Calculated properties

DFT-r2SCAN gives FeZn (P4/mmm) an enthalpy of formation of 0.0 eV atom⁻¹.
DFT-r2SCAN gives Ti<sub>3</sub>Al (trititanium aluminide) (Pmmn) an enthalpy of formation of -0.3 eV atom⁻¹. Experimentally, Ti3Al (P63/mmc) has a formation enthalpy of -96 kJ/mol, or -0.25 eV/atom.
DFT-r2SCAN predicts that Sr<sub>2</sub>MgAu<sub>4</sub>Sn<sub>3</sub> (P-4m2) has an enthalpy of formation of -0.6 eV atom⁻¹.
DFT-r2SCAN gives Pt<sub>5</sub>Ge (Cmmm) (remark: doubtful: it includes the strain energy of another functional's geometry) an enthalpy of formation of -0.1 eV atom⁻¹.
DFT-r2SCAN predicts that CaAg<sub>4</sub>Sb<sub>2</sub> (R-3m) has an enthalpy of formation of -0.3 eV atom⁻¹.
DFT-r2SCAN gives Sc<sub>6</sub>Co<sub>3</sub>AsP<sub>2</sub> (C2) an enthalpy of formation of -0.9 eV atom⁻¹.
RPA@r2SCAN predicts that WPd<sub>2</sub>Au (R-3m) has an enthalpy of formation of 0.0 eV atom⁻¹.
DFT-r2SCAN predicts that Cu2ZnGeSe3Te (Cm) (remark: doubtful: it includes the strain energy of another functional's geometry) has an enthalpy of formation of -0.4 eV atom⁻¹.